| Compound | Symmetry | System | Functional | Remark | Result | experiment |
|---|---|---|---|---|---|---|
| aragonite-type NdBO$_{3}$ | - | at T = 600 K | r2SCAN | - | frequency at which the normalised accumulated lattice thermal conductivity for 100 nm crystallites reaches 50% 79 cm-1; frequency at which the normalised accumulated lattice thermal conductivity for 100 nm crystallites reaches 90% 590 cm-1 | - |
| Pb$_{3}$Si$_{5}$ | I$\bar{4}$2m | - | PBEsol | - | frequency of the lowest Γ-point optical mode (negative values denote imaginary frequencies) 45.19 cm-1 | - |
| La$_{3}$YIn$_{4}$S$_{12}$ | Pm | - | optB88-vdW | doubtful: it includes the strain energy of another functional's geometry | heat of formation -1.5 eV atom⁻¹ | - |
| Ag3RuCl8 | C222 | - | r2SCAN+rVV10 | - | Ag 4d projected DOS at the Fermi level (states/eV per Ag atom) 0.41; Ru 4d projected DOS at the Fermi level (states/eV per Ru atom) 1.28; Cl 3p projected DOS at the Fermi level (states/eV per Cl atom) 0.28 | - |
| LaAg$_{5}$F$_{8}$ | I$\bar{4}$m2 | - | r2SCAN + SOC | - | VB spin splitting 10 meV; spin-orbit-induced spin splitting in the conduction band 0.00 meV | - |
| CsTaS3 | P63mc | - | r2SCAN+rVV10 | - | E_above_hull 13 meV per atom; atomization energy per atom 5.03 eV atom⁻¹; ρ 4.95 g cm⁻³; spin-orbit-corrected formation energy per atom -1.360 eV atom⁻¹ | - |
| half-Heusler TbNiSb | F$\bar{4}$3m | at T = 600 K | r2SCAN | - | 50% thermal conductivity accumulation frequency 73 cm-1; 90% thermal conductivity accumulation frequency 141 cm-1 | - |
| Ba$_{2}$ZrW$_{2}$N$_{6}$ | R$\bar{3}$m | - | r2SCAN | has imaginary modes; without LO-TO splitting | highest phonon wavenumber at q = 0 (without LO–TO splitting) 1045 cm-1 | - |
| TaRu$_{5}$ | P$\bar{6}$2m | - | r2SCAN | - | optical reflectivity R at 450 nm 66 %; optical reflectivity R at 550 nm 69 %; optical reflectivity R at 633 nm 71 %; optical reflectivity R at 650 nm 70 % | - |
| Ibam Ba2ZnSb2(011) on R-3m CaGa2As2(11-20) | - | - | r2SCAN+rVV10 with HSE06 band edges | - | valence band step from CaGa$_{2}$As$_{2}$ to Ba$_{2}$ZnSb$_{2}$ -0.37 eV; conduction band step from CaGa$_{2}$As$_{2}$ to Ba$_{2}$ZnSb$_{2}$ -0.15 eV | - |
| CaMg2SbN | P4/mmm | at 300 K | r2SCAN | - | 50% thermal conductivity accumulation frequency 88 cm-1; 90% thermal conductivity accumulation frequency 257 cm-1 | - |
| Co$_{23}$Ni$_{3}$ | P$\bar{4}$3m | - | r2SCAN | - | heat of formation 0.1 eV atom⁻¹ | - |
| NaMgIn$_{2}$Br$_{5}$ | Cmc2$_{1}$ | - | r2SCAN+rVV10 | - | calculated VBM–CBM gap 2.0 eV | - |
| KPt2S3 | R-3m | electrons | r2SCAN + SOC | - | S (600 K, doping 1e+18 cm⁻³) -621 μV K⁻¹; S (600 K, doping 1e+19 cm⁻³) -423 μV K⁻¹; S (600 K, doping 1e+20 cm⁻³) -232 μV K⁻¹; S (600 K, doping 1e+21 cm⁻³) -76 μV K⁻¹ | - |
| BaNb$_{2}$Xe$_{5}$F$_{22}$ | Fmmm | - | r2SCAN | elastically unstable | elastic modulus c$_{11}$ 21.8 GPa; elastic modulus c$_{12}$ 12.8 GPa; elastic modulus c$_{13}$ 15.0 GPa; elastic modulus c$_{22}$ 25.6 GPa; elastic modulus c$_{23}$ 11.4 GPa; elastic modulus c$_{33}$ 35.7 GPa | - |
| 1T'-MoTe$_{2}$(001)/Cs$_{2}$HgO$_{2}$(110) | - | - | r2SCAN+rVV10 | - | shortest interatomic distance across the interface 3.69 Å; interfacial dipole shift 0.91 eV | - |
| C15 TaV$_{2}$ | Fd$\bar{3}$m | - | MS2 | - | cell parameter a 7.070 Å | a = 7.16 Å (diffraction) |
| CsNa2TlF6 | R3 | - | r2SCAN | - | effective mass of holes in the a–b plane 20 m₀; c-axis hole mass m$_{h}$,c 48 m₀ | - |
| 2H-MoSe$_{2}$ | - | Mo$_{i}$, in the growth environment that most promotes this defect | r2SCAN+rVV10 with HSE06 band edges | further charges may be stable; The perfect crystal gains by a distortion that a defect or a carrier set off in another calculation, so it is probably unstable at 0 K, and these numbers are for the undistorted form | formation energy in the +4 charge state with the Fermi level at the valence band maximum 1.31 eV; formation energy in the +3 charge state with the Fermi level at the valence band maximum 1.17 eV; formation energy in the +2 charge state with the Fermi level at the valence band maximum 1.29 eV; formation energy in the +1 charge state with the Fermi level at the valence band maximum 2.05 eV; formation energy in the -4 charge state with the Fermi level at the valence band maximum 9.84 eV | - |
| VWMo$_{4}$ | Cmmm | - | r2SCAN | - | imaginary part of the dielectric constant due to interband transitions at 3 eV 23; imaginary part of the dielectric constant due to interband transitions at 5 eV 20 | - |
| Sr$_{2}$Pd$_{4}$Ge$_{3}$Bi | P$\bar{4}$m2 | - | r2SCAN | - | Sr 4d projected DOS at the Fermi level (states/eV per Sr atom) 0.37; Pd 4d projected DOS at the Fermi level (states/eV per Pd atom) 0.28; Ge 4s projected DOS at the Fermi level (states/eV per Ge atom) 0.056; Ge 4p projected DOS at the Fermi level (states/eV per Ge atom) 0.58; Bi 6s projected DOS at the Fermi level (states/eV per Bi atom) 0.058; Bi 6p projected DOS at the Fermi level (states/eV per Bi atom) 0.38 | - |
| CoPd$_{2}$Be$_{3}$ | P$\bar{3}$m1 | - | r2SCAN | - | max. atomic moment 1.04 Bohr magnetons; μ$_{0M}$ 0.00 T; magnitude of the spin polarization at the Fermi level 0.00 %; energy of the lowest non-ferromagnetic order relative to the ferromagnetic state -35 meV per magnetic atom | - |
| CuAsBrCl6 | P1 | - | r2SCAN+rVV10 shifted to the HSE06 gap | - | calculated absorption threshold measured from the band-gap energy 0.11 eV; direct optical absorption onset E$_{onset}$ at 10 μm⁻¹ 2.36 eV; coefficient of direct absorption for 589 nm light 0.00 per μm; limiting efficiency of a 0.5-micrometre-thick solar cell based on the direct absorption spectrum 14.8 % | - |
| Nb$_{6}$Mo$_{5}$Ga | Immm | - | r2SCAN | - | G 78.9 GPa; E 211 GPa; negative ratio of transverse to axial strain 0.33; ρ 9.18 g cm⁻³; bulk modulus (K) 212 GPa; universal anisotropy factor A$_{U}$ 0.11 | - |
| TiO2 | I41/amd | Co migration by the interstitial mechanism, anatase, charge +3, unpaired electrons: 2 | HSE06 | - | 3D migration barrier 1.01 eV | - |
| YGaCO | P63mc | - | WC | - | atomic volume 14 Å³/atom | - |
| Ag$_{5}$MgSbO$_{6}$ | P$\bar{3}$1c | at T = 300 K | r2SCAN | - | 50% thermal conductivity accumulation frequency 66 cm-1; 90% thermal conductivity accumulation frequency 286 cm-1 | - |
| GeSSe3Zr | #36 | - | r2SCAN + SOC | The undoped crystal's own electrons and holes change the coefficient by 10 μV/K or more up to 10¹⁸ per cm³ at 900 K, and the second set's often at heavier doping and lower temperature too. Those values hang on the gap, and on giving electrons and holes the same relaxation time. r2SCAN usually makes a gap too narrow. HSE06 gives these bands a gap of 1.24 eV | carrier concentration n = p in the undoped material at 600 K 1.5e+16 cm^-3; carrier concentration n = p in the undoped material at 900 K 5.3e+17 cm^-3 | - |
| Ag$_{2}$SiS$_{3}$ | Cmc2$_{1}$ | - | r2SCAN | signs depend on the cell's orientation | second-order nonlinear coefficient d$_{32}$ -10.5 pm/V; second-order nonlinear coefficient d$_{31}$ -10.2 pm/V; second-order nonlinear coefficient d$_{33}$ 1.83 pm/V | - |
| K$_{2}$Au$_{2}$SnS$_{4}$ | P$\bar{1}$ | N$_{S}$, 2i position, fractional coordinates 0.28, 0.41, 0.78 | r2SCAN+rVV10 with HSE06 band edges | - | spectral width of the emission at room temperature (h⁺ capture, initial q = -1) 0.40 eV | - |
| ZrMo$_{4}$ | I4/m | - | r2SCAN | - | avg. Bader charge (Zr) 1.15 e; avg. Bader charge (Mo) -0.29 e | - |
| IrAgCu$_{2}$Al$_{4}$ | P3m1 | - | r2SCAN | - | density of states N(E) averaged over approximately E$_{F}$ ± 0.2 eV 0.220 states/eV per atom | - |